Experiment gives TiRh3 (Pm-3m) a volume of 13.96 Å³/atom (diffraction). When L12 TiRh3 is calculated with DFT-PBEsol, the volume is 14 Å³/atom.